DFT results

a-Nb17.6Ti12.8O69.6 by r2SCAN meta-GGA (remark: a learned potential made the glass) => static relative permittivity 27.377
SnFe7Nb4 (P-3m1, trigonal) by DFT (PBEsol) => rigidity modulus 96 GPa, Young's modulus 250 GPa
ScAl3(110) [Pm-3m]/GeO2(110) [P42/mnm] junction, coincidence cell 2 by r²SCAN+rVV10 (remark: this method failed a lab check: work of separation) => work of separation per unit area 1.96 J m⁻²
Ba2CuZn3 (Fmmm) by r2SCAN meta-GGA => resistivity–mean free path product along the worst axis 18.1 ×10⁻¹⁶ Ω m²
Cu2Ba2Te2S (C2/m, monoclinic) by r²SCAN+rVV10 => stiffness matrix element C11 95.3 GPa, stiffness matrix element C12 14.7 GPa, stiffness matrix element C13 29.2 GPa, stiffness matrix element C22 94.4 GPa, stiffness matrix element C23 39.9 GPa, stiffness matrix element C33 63.7 GPa
In2AuLa3 (P4/mmm, tetragonal) by r2SCAN meta-GGA => lightness in the CIE L*a*b* color space 82, a* coordinate in CIELAB color space 0.00, CIELAB b* (+ yellow, − blue) 5, colour coordinate C* (CIELAB) 5
AuLaSb (P3m1, trigonal) by r²SCAN+rVV10 => V/N 26.8 Å³/atom; vs experimental value: AuLaSb (P63/mmc): volume = 26.13 Å³/atom (295 K, diffraction)
Hg3SeS2 (Cc, monoclinic) by r²SCAN+rVV10 => K0 59 GPa
amorphous germanium-antimony-sulfur (22 at.% Ge, 36 at.% Sb and 42 at.% S) by r²SCAN+rVV10 (remark: a learned potential made the glass; this method failed its lab check; its conductivities tend to be low) => vibrational thermal conductivity at 100 K in the Allen–Feldman model 0.153 W m-1 K-1, vibrational thermal conductivity at 150 K in the Allen–Feldman model 0.165 W m-1 K-1, vibrational thermal conductivity at 200 K in the Allen–Feldman model 0.170 W m-1 K-1, vibrational thermal conductivity at 250 K in the Allen–Feldman model 0.173 W m-1 K-1, vibrational thermal conductivity at 400 K in the Allen–Feldman model 0.176 W m-1 K-1, vibrational thermal conductivity at 500 K in the Allen–Feldman model 0.177 W m-1 K-1
Ga6AuY (P4/mmm, tetragonal) by r2SCAN meta-GGA => NN Ga–Ga separation 2.38 Å, shortest Au–Ga distance 2.63 Å, shortest Y–Ga distance 3.32 Å
LaOF(100) [P4/nmm]/TaON(111) [P21/c] junction by r²SCAN+rVV10 => work of separation per unit area 1.10 J m⁻², closest atomic contact across the interface 1.97 Å, interface dipole barrier -2.66 eV
BiBa2SbO6 (R-3, rhombohedral) by AFQMC on cohesion (with the RPA's size correction) => E_coh (AFQMC) 4.83 eV/atom, correlation fraction of the cohesive energy (E_coh^corr/E_coh) 49 %
InZnAuY (F-43m, cubic) by r2SCAN meta-GGA => density of states within about 0.2 eV of the Fermi energy 0.300 states/eV per atom, mean Fermi velocity ⟨vF⟩ 10.02 10⁵ m/s, isotropically averaged Drude plasma energy 6.177 eV, bulk resistivity × MFP, directional mean 13.38 10⁻¹⁶ Ω m²
MoCu2Se4 (P-42m, tetragonal), at 600 K by r²SCAN+rVV10 => lattice thermal conductivity along the a axis 3.1 W m-1 K-1, lattice thermal conductivity κl in the b direction 3.1 W m-1 K-1, c-axis phonon thermal conductivity kph 0.58 W m-1 K-1
tantalum mononitride (I41md, tetragonal) by r2SCAN meta-GGA => V/N 10.8 Å³/atom; vs experimental value: TaN (P6/mmm): volume = 11.31 Å³/atom (diffraction)
TlScK2Cl6 (R3, rhombohedral) by optB86b-vdW => calculated VBM–CBM gap 3.50 eV